{"compound": "Y2Sc6AlGaN10", "space_group": "P1", "method": "PBE0", "computed band gap [eV]": 2.13}
{"compound": "ordered W0.5Mo0.5S2", "system": "two-dimensional crystal, +1% biaxial strain in its plane", "method": "PBE", "computed band gap [eV]": 1.50}
{"compound": "Al2 Ti1", "space_group": "No. 63", "system": "on the lattice of TiSi2", "method": "LDA", "computed band gap [eV]": 0.00}
{"compound": "Ir3 Ni1 Y1 Zn1", "space_group": "No. 187", "method": "r2SCAN", "computed band gap [eV]": 0.00}
{"compound": "ordered AlSb0.5As0.5", "space_group": "No. 115", "method": "PBE0", "computed band gap [eV]": 2.02}
{"compound": "Na1 Sb1 Te2", "space_group": "No. 166", "measured": "Na1 Sb1 Te2 (alloy, Fm-3m): band gap = 0.47 eV", "method": "PBE", "computed band gap [eV]": 0.72}
{"compound": "beta-Li3N", "measured": "Li3N (P6/mmm): band gap = 2.2 eV (300 K)", "method": "HSE06", "computed band gap [eV]": 2.33}
{"compound": "Ti3PdN", "space_group": "I4/mcm", "method": "r2SCAN+rVV10", "computed band gap [eV]": 0.00}
{"compound": "Ca2 O1 Sb2 Yb2", "space_group": "No. 139", "method": "r2SCAN+rVV10", "computed band gap [eV]": 0.00}
{"compound": "wurtzite BP", "space_group": "P63mc", "measured": "BP (F-43m): band gap = 2.0 eV (300 K)", "method": "rSCAN", "computed band gap [eV]": 1.20}
{"compound": "Ac4 N2 S3", "space_group": "No. 12", "method": "HSE06", "computed band gap [eV]": 2.24}
{"compound": "Bi2 Ca2 Se5", "space_group": "No. 164", "system": "on the lattice of Pb2Bi2Se5", "method": "HSE06", "computed band gap [eV]": 1.48}
{"compound": "Al1 B2 Ir2 Ti2", "space_group": "No. 65", "method": "PBE", "computed band gap [eV]": 0.00}
{"compound": "ordered Sc0.5Al0.5N", "space_group": "No. 123", "system": "-1.5% uniaxial strain along [110], other dimensions held", "method": "PBE", "computed band gap [eV]": 0.66}
{"compound": "Cs1 F1 Pb2 S2", "space_group": "No. 8", "method": "HSE06", "computed band gap [eV]": 1.93}
{"compound": "B2 CaCd", "method": "r2SCAN", "computed band gap [eV]": 0.00}